Computed values

Crystal; Space group; expt.; Method; Remark; Result
SrGeAs2; #122; -; r2SCAN+rVV10; -; ΔHf -0.67 eV atom⁻¹
CrSBr; #59; ordered moment = 3.09 μB (orthorhombic FeOCl-type, for Cr, 1.8 K, neutron powder diffraction), saturation moment per atom = 0.9167 μB (orthorhombic layered van der Waals, single crystal, in a saturating field, magnetization); r2SCAN+rVV10; the magnetic order is undecided; "maximum local moment m_max 2.78 μB; net magnetization 0.52 T; energy advantage of parallel spin alignment over the best alternative arrangement 0.0 meV per magnetic atom"